- cubic SrVO3 (Pm-3m): PBEsol+DMFT at 600 K, paramagnetic mass enhancement by DMFT 1.65, electronic heat capacity coefficient γ by DMFT, per formula unit 7.8 mJ/(mol K²), largest instantaneous local moment along one axis by DMFT 1.58 μB, paramagnet's largest lasting local moment along one axis by DMFT 0.39 μB, gap of the paramagnet by DMFT 0.0 eV [experiment: Sommerfeld coefficient = 8.2 mJ/(mol K²) (from about 0.5 to 20 K, by heat-pulse calorimetry, on a polycrystal)]
- epsilon-NbN (P63/mmc): PBEsol+DMFT at 600 K, paramagnetic mass enhancement by DMFT 1.14, electronic heat capacity coefficient γ by DMFT, per formula unit 3.9 mJ/(mol K²), instantaneous local moment by DMFT 1.597 μB, lasting local moment by DMFT 0.13 μB, paramagnet's gap by DMFT 0.0 eV [experiment: NbN (phase not stated): Sommerfeld coefficient = 2.6 mJ/(mol K²) (low-temperature specific heat); NbN (δ, cubic, Fm-3m): band gap = 0 eV (a metal, no gap)]